Simulation summary

YbRbO₂ (space group R-3m); r2SCAN; volume: 16.4 Å³/atom [expt.: volume 16.15 Å³/atom (diffraction)]
TiSc₃O₆ (space group Ia-3); r2SCAN+U; volume: 11.7 Å³/atom
FeMn₅MgO₁₂ (space group P1); r2SCAN+U+rVV10; volume: 10.7 Å³/atom
Zr4C3 (space group R-3m); r2SCAN; volume: 15.0 Å³/atom
Y2Co3GaO8 (space group P-1); r2SCAN; volume: 12.2 Å³/atom
In₅PtSr (space group P4/mmm); r2SCAN; volume: 24.9 Å³/atom
Ag₉Cu (space group P4/mmm); r2SCAN; volume: 16.7 Å³/atom
YSi2 (space group P6/mmm); r2SCAN0; volume: 18.8 Å³/atom [expt.: volume 17.53 Å³/atom (diffraction)]
NaAlCr2O8 (space group C2/m); HSE06; volume: 13.1 Å³/atom
Ag₂PdY₃ (space group P4/mmm), at 1 gigapascals; r2SCAN; volume: 22.7 Å³/atom
Np₃TlLi₂Se₆ (space group C2/m); r2SCAN+rVV10; volume: 27.0 Å³/atom
Zn₂LiNaRb₂Se₄ (space group C222); optB88-vdW; volume: 26.0 Å³/atom
V₅CoLu₆O₂₄ (space group F222); r2SCAN+U; volume: 12.7 Å³/atom
InMn₄GeC₂ (space group P-6m2); r2SCAN; volume: 12.1 Å³/atom
chalcopyrite zinc silicon diarsenide; r2SCANh; volume: 21.4 Å³/atom
Fe₁₃Re₃ (space group Amm2); r2SCAN; volume: 12.2 Å³/atom
Ti2FeIr2PtAl2 (space group P-4m2); HSE06; volume: 13.9 Å³/atom
ceria (ceric oxide), (110)-plane biaxial strain: -4.5%; PBEsol; volume: 12.6 Å³/atom [expt.: unstrained CeO2 (Fm-3m): volume 13.20 Å³/atom (diffraction)]
Pt₃Pd₄ (space group Imm2); PBEsol; volume: 14.7 Å³/atom
Mo₂KO₂F₉ (space group P2/c); r2SCAN+rVV10; volume: 13.7 Å³/atom
AlIrNbLi (space group P-42m), (100)-plane biaxial strain: +1.6%; r2SCAN; volume: 15.0 Å³/atom
CaMnFeThO6 (space group P21); r2SCAN; volume: 11.7 Å³/atom
KMg4As3 (space group R-3m); PET-MAD-S 1.6 (machine-learned potential); volume: 25.1 Å³/atom
GeSi₂O₆ (space group C2/c); r2SCAN; volume: 14.0 Å³/atom